Computed values

compound & symmetry & case & functional & remark & result & expt. \\
\hline
In$_2$GaAlO$_6$ & No. 187 & in the unit cell of Sc$_2$GaAlO$_6$ & PBE & doubtful & harmonic average of the effective mass of holes over crystal directions 1.681 m₀ & - \\
rhenium ditelluride & No. 216 & - & r²SCAN & - & electronic part of the relative permittivity (ε$_{el}$) 19.30 & - \\
CuP$_4$S$_3$Br & No. 2 & - & r2SCAN+rVV10 & - & net magnetization 0.0 μB/atom & - \\
rock-salt LiBr & Fm-3m & at 5 GPa & GW (G₀W₀@PBE) & - & theoretical minimum vertical band gap 7.931 eV & LiBr (rock salt, Fm-3m) at ambient pressure: band gap 7.6 eV (mostly low-temperature values) \\
LaI3 & Cmcm & - & r2SCAN+D4 & - & formation energy -1.8 eV/atom & formation enthalpy -656.9 kJ/mol (298 K) \\
monazite-type calcium sulphate & - & - & G₀W₀@r2SCAN & - & theoretical direct–fundamental quasiparticle gap difference (G₀W₀, electron–hole interaction neglected) 0.00 eV & - \\
Mg$_2$Cu$_2$GeSi & No. 99 & - & PBEsol & - & electrical resistivity due to phonon scattering at 300 K along the least resistive direction 6.60 μΩ·cm; maximum-to-minimum directional resistivity ratio 1.74; electron-phonon resistivity at 77 K in the Ziman approximation 1.05 μΩ·cm; phonon-limited temperature coefficient of resistivity α (300 K) 0.375 % per K; Drude relaxation time at 300 K 17.2 fs; unscreened plasma energy ħω_p calculated with the PBEsol functional 6.08 eV & - \\
cubic BaTiO3 & Pm-3m & - & PBEsol & - & minimum optical phonon frequency ω$_{min}$ at the Γ point (imaginary modes negative) -176.7 cm⁻¹ & - \\
Ti$_3$CdC & No. 221 & - & PET-OMat-S (machine-learned potential) & - & minimum optical phonon frequency ω$_{min}$ at the Γ point (imaginary modes negative) 154.6 cm⁻¹ & - \\
3C-SiC & F-43m & -2.4% biaxial strain in the (001) plane & PET-OMAD-S (machine-learned potential) & - & average volume per atom 10 Å³ per atom & unstrained SiC (F-43m): volume 10.35 Å³/atom (diffraction) \\
AlB$_3$N$_4$ & No. 215 & - & PBE+D3(BJ) & - & theoretical VBM–CBM gap 3.6 eV & - \\
ZnO & F-43m & - & optB88-vdW & - & average volume per atom 12 Å³ per atom & ZnO (P63mc): volume 11.90 Å³/atom (293 K, diffraction) \\